Calculated properties

DFT-r2SCAN run on W3Ta [Immm] finished: B0 = 290 GPa
DFT-r2SCAN run on CuRu [R-3m] finished: B0 = 223 GPa
DFT-r2SCAN run on Pt2Pd2IrFe2 [C2/m] finished: B0 = 219 GPa
DFT-r2SCAN run on AuScY2C [P4/mmm] finished: B0 = 93 GPa
PET-MAD-S 1.6 (machine-learned potential) run on ordered CdSe0.2Te0.8 [I-4] finished: B0 = 39 GPa
DFT-r2SCAN run on InZnScY [F-43m] finished: B0 = 70 GPa
DFT-r2SCAN run on GaLiO2 [Pna2_1] finished: B0 = 95 GPa
DFT-r2SCAN run on NbZr2Sc3N6 [C2/m] finished: B0 = 246 GPa
DFT-r2SCAN run on TbSF [P4/nmm] finished: B0 = 117 GPa
DFT-r2SCAN run on Zn2PdF6 [P-31m] finished: B0 = 100 GPa
DFT-r2SCAN run on Sn2Ni4YCa [P-6m2] finished: B0 = 66 GPa
PET-OMat-S (machine-learned potential) run on NbSnO4 [Cmmm] finished: B0 = 171 GPa
r2SCAN+rVV10 run on C28H16Cd2N4O8 [P-1] finished: B0 = 27 GPa
DFT-r2SCAN run on colquiriite-type CoCaLiF6 finished: B0 = 75 GPa
DFT-r2SCAN run on Cr2MnMgSe6 [R3] finished: B0 = 73 GPa
DFT-r2SCAN run on FeMn6 [R-3] finished: B0 = 86 GPa
DFT-r2SCAN run on V8Ta3Ti [P3m1] finished: B0 = 196 GPa
DFT (LDA) run on zircon VErO4 finished: B0 = 162 GPa; vs measured: bulk modulus 134 GPa (single crystal, single-crystal XRD in helium)
DFT-r2SCAN run on BaGe7P12 [R-3] finished: B0 = 50 GPa
DFT-r2SCAN run on Ga3PtNi12 [P4/mmm] finished: B0 = 206 GPa
DFT-r2SCAN run on RuCr6Si [Pm-3] finished: B0 = 121 GPa
DFT-r2SCAN run on Al3Rh2Sr2 [C2/m] finished: B0 = 70 GPa
DFT-r2SCAN run on Pt6Ca2B [Fm-3m] finished: B0 = 170 GPa
DFT-r2SCAN run on Ba3SrAg4 [Pm] finished: B0 = 25 GPa
r2SCAN+rVV10 run on CdTl2Cl4 [Pbam] finished: B0 = 23 GPa
DFT-r2SCAN run on HfRb2H6 [Ama2] finished: B0 = 35 GPa
DFT-r2SCAN run on RhRuScSi2 [I-4m2] finished: B0 = 177 GPa
DFT-PBEsol run on RbKS [P4_2/mmc] finished: B0 = 19 GPa
PET-MAD-S 1.6 (machine-learned potential) run on Ga3ZnIr4 [P4/mmm] finished: B0 = 216 GPa
DFT-r2SCAN run on SnAl5Ca2Sr3 [P-6m2] finished: B0 = 40 GPa
r2SCAN+rVV10 run on MgLiGeS3 [P-31m] finished: B0 = 52 GPa
DFT-r2SCAN run on AgGe2As3 [Cc] finished: B0 = 64 GPa